DFT results

r2SCAN meta-GGA predicts that the SiO2/Ru3Bi interface (remark: a learned potential made the glass) has an EWF of 4.026 eV, a work function of the metal surface exposed by separating the interface of 4.081 eV and an ideal work of separation with unrelaxed surfaces of 0.033 J/m^2.
r2SCAN+U predicts that olivine FeMgSiO4 has a crystallographic density Dx of 3.83 g/cm^3 and a signed distance to the hull of all other phases (positive above) of 2 meV atom⁻¹.
r2SCAN+rVV10 predicts that PaAg2Cs2Se4 in C2/m, No. 12 has an average electron effective mass of 4.80 m0.
HSE06 hybrid DFT predicts that WMo2Si6 in C222, No. 21 has a calculated band-gap energy of 0.39 eV.
HSE06 hybrid DFT gives Mn2FeCoAl8 in I4/mmm a calculated band-gap energy of 0.00 eV.
r2SCAN+rVV10 gives PuGaIn2I6 in R3, No. 146 a total magnetic moment per atom of 0.00 μ_B/atom.
r2SCAN+rVV10 gives Al2BaS4 in P4/nbm, No. 125 (remark: without LO-TO splitting) a highest optical phonon frequency at Γ of 523 cm⁻¹.
r2SCAN meta-GGA gives Ga4Pd6Ba in P-6m2, No. 187 a number of 5p electrons per barium atom in filled states of 5.9, an occupied Ba 5p band center relative to the Fermi level of -13.30 eV, a number of 4d electrons per palladium atom in filled states of 9.3, an occupied Pd 4d band center relative to the Fermi level of -3.26 eV, a number of 4s electrons per gallium atom in filled states of 1.3 and an occupied Ga 4s band center relative to the Fermi level of -6.58 eV.
r2SCAN meta-GGA gives cubic TiBaO3 in Pm-3m, No. 221 a crystallographic density Dx of 6.08 g/cm^3, a signed distance to the hull of all other phases (positive above) of 9 meV atom⁻¹ and a cohesive energy per atom of 6.43 eV per atom. In experiments on it, the density is 6.02 g/cm³ (cubic).
r2SCAN meta-GGA predicts that Tm2O2S in P-3m1, No. 164 (600 K) has a phonon thermal conductivity (κph) of 7.3 W/m-K, a κL (isotopically pure) of 7.3 W/m-K, a lattice thermal conductivity at a crystallite size of 100 nm of 5.0 W/m-K, a lattice thermal diffusivity of 2.9 mm²/s, a volumetric specific heat at constant volume of 2.55 MJ/(m³ K) and a heat-capacity-weighted mean anharmonic linewidth relative to frequency (%) of 2.5.
r2SCAN meta-GGA gives Al2Au3Ag in C2/m, No. 12 a color coordinate L* of 85, an a* (CIELAB colour) of 0.00, a CIE b* of 1 and a C* value in CIELAB color space of 1.
r2SCAN + spin-orbit coupling predicts that MoPt2-type Ni2Cr has a μ_orb of Ni (spins ∥ b) of 0.010 Bohr magnetons and a local orbital moment on Ni for spin quantisation along the a axis of 0.007 Bohr magnetons.
r2SCAN+U predicts that FeCO3 in C2/c has a calculated lowest direct bandgap of 3.13 eV.
PET-OMAD-S+D3(BJ) (machine-learned potential) gives C10H10Br2O2 in Cc, No. 9 (under an applied pressure of 2 GPa) a volume per atom of 9.3 A^3/atom. Experiment gives C10H10Br2O2 (Cc) at ambient pressure a volume of 11.84 Å³/atom (295 K, diffraction).
r2SCAN meta-GGA gives hR24-WB3 a root-mean-square displacement of W along one axis at 0 K of 0.024 Å and a root-mean-square displacement of B along one axis at 0 K of 0.050 Å.
r2SCAN meta-GGA predicts that Sn3Ir2Ti3 in P-62m, No. 189 has an intensity reflection coefficient at 450 nm of 50 %, an intensity reflection coefficient at 550 nm of 56 %, an intensity reflection coefficient at 633 nm of 57 % and an intensity reflection coefficient at 650 nm of 58 %.
r2SCAN+rVV10 predicts that SnGeTe3 in P-31m, No. 162 has a principal EFG component Vzz at the Sn site of 1.03 ×10²¹ V/m², an asymmetry parameter η of the Sn EFG tensor of 0.00, a principal EFG component Vzz at the Ge site of -3.66 ×10²¹ V/m², an asymmetry parameter η of the Ge EFG tensor of 0.00, a magnitude of e²qQ/h at the Ge site of 17.4 MHz and a highest nuclear quadrupole resonance frequency of germanium of 2.89 MHz.
HSE06 hybrid DFT gives Ga2Mg2SrN4 in Cm, No. 8 a high-frequency dielectric constant of 5.19, a n of 2.28, a birefringence Δn of 0.037, a sub-bandgap reflectance of 0.152 and an optical polarizability of 16.1 Å³ per formula unit.
r2SCAN meta-GGA predicts that MnCa5P4 in Cm, No. 8 has a Ca-projected mean phonon frequency of 173 cm⁻¹, a Mn-projected mean phonon frequency of 161 cm⁻¹ and a P-projected mean phonon frequency of 220 cm⁻¹.
r2SCAN meta-GGA predicts that Ag2GeS2Te in Cmc21, No. 36 has a softest optical mode frequency at q = 0 (negative if unstable) of 24.77 cm⁻¹.
Boltzmann equation in PET-OMat, on a structure that the potential relaxed and DFT didn't gives Ho13Cr5Sb6O42 in C2/m (temperature: 300) a MLIP-BTE ⟨κ_lat⟩ at 300 K of 2.06 W/m-K, a Tr(κL)/3 of the isotope-pure crystal at 300 K from the phonon Boltzmann equation with an ML interatomic potential of 2.06 W/m-K, a mode-averaged relative phonon linewidth ⟨Γ/ω⟩ (MLFF + BTE, 300 K) of 3.93 %, a κC/(κP + κC) at 300 K (phonon BTE, ML potential) of 33.27 %, a relative contribution of four-phonon processes to the scattering of heat-carrying modes at 300 K, from the Boltzmann transport equation with a machine-learned potential of 10.0 % and a Λ50 at 300 K (phonon BTE, MLIP) of 39.7 nm.
r2SCAN meta-GGA gives SnNiTb in Pnma, No. 62 a number of 5p electrons per tin atom in filled states of 3.1 and an occupied Sn 5p band center relative to the Fermi level of -2.64 eV.
HSE06 + spin-orbit coupling gives In3BiS4 in Cc, No. 9 an undoped electrical conductivity over relaxation time at 600 K of 0.00020 ×10¹⁸ per Ω m s and an undoped electrical conductivity over relaxation time at 900 K of 0.011 ×10¹⁸ per Ω m s.
r2SCAN meta-GGA gives Mg2Sc2Ni in I4/mmm (+2% biaxial strain in the (001) plane, other dimensions held) a softest optical mode frequency at q = 0 (negative if unstable) of 111.0 cm⁻¹.